First-principles data

| formula | space group | case | experiment | theory | remark | result |
|---|---|---|---|---|---|---|
| WMoRu₅Co | Amm2, No. 38 | Pd-on-Co substitution (Pd_Co), 1-in-4 replacement | - | BLYP | - | density of states within about 0.4 eV of the Fermi level 0.865 states/eV per atom |
| KSb | P2₁/c, No. 14 | - | a = 7.156, b = 6.917, c = 13.355 Å (diffraction, on the paper's own axes) | vdW-DF-cx | - | lattice constant a 7.133 Å; lattice constant b 6.968 Å; lattice constant c 13.339 Å; cell angle β 114.74 degrees |
| Ta₄SnC₂As | P6̄m2, No. 187 | +1.6% (0001) biaxial strain | - | HSE12s | - | computed band gap 0.00 eV |
| Th6Mg23 | Fm-3m | (110) surface, ending in Th2Mg11 over 2 Mg | - | r²SCAN | - | work function 3.60 eV |
| Sc12Ni6Pd | Im-3 | - | - | r²SCAN | - | volume 18.7 Å³ per atom |
| Sr₅SnTe₆ | C2/m, No. 12 | - | - | r2SCAN+rVV10 | - | elastic constant (C46) 12.6 GPa |
| NaCd4P3 | R-3m | electrons | - | HSE06 with spin–orbit coupling | - | highest power factor over relaxation time (with a coefficient of at least 100 microvolt per K, 300 K) 1.3 ×10¹⁰ W/(m K² s); highest power factor over relaxation time (with a coefficient of at least 100 microvolt per K, 600 K) 4.9 ×10¹⁰ W/(m K² s) |
| RbB₅O₆(OH)₄·2H₂O | Aea2, No. 41 | - | - | r2SCAN+rVV10 | without LO-TO splitting | highest zone-center phonon frequency 3517 cm⁻¹ |
| Sr5Ta4O15 | P-3m1 | - | - | r2SCAN shifted to the HSE06 gap | - | onset of direct absorption at 1 per μm 5.10 eV; computed onset above band gap 0.61 eV; onset of direct absorption at 10 per μm 5.50 eV; direct absorption at 589 nm 0.00 per μm; efficiency of an ideal solar cell 0.5 μm thick by direct absorption 0.0 % |
| rock-salt PrN | Fm-3m | - | - | HSE | - | undoped Seebeck coefficient with scattering by density of states (300 K) -792 μV/K; undoped Seebeck coefficient with scattering by density of states (600 K) -446 μV/K; undoped Seebeck coefficient with scattering by density of states (900 K) -319 μV/K |
| half-Heusler ScPtSb | - | - | - | r²SCAN | - | vibrational free energy (50 K) 29 meV/atom; vibrational free energy (100 K) 25 meV/atom; vibrational free energy (200 K) 5 meV/atom; vibrational free energy (298 K) -26 meV/atom; vibrational free energy (600 K) -163 meV/atom; vibrational free energy (1000 K) -406 meV/atom |
| ScIrPdIn | F4̄3m, No. 216 | - | - | r²SCAN | - | mean Bader charge (Sc) 1.64 e; mean Bader charge (Ir) -1.49 e; mean Bader charge (Pd) -0.73 e; mean Bader charge (In) 0.58 e |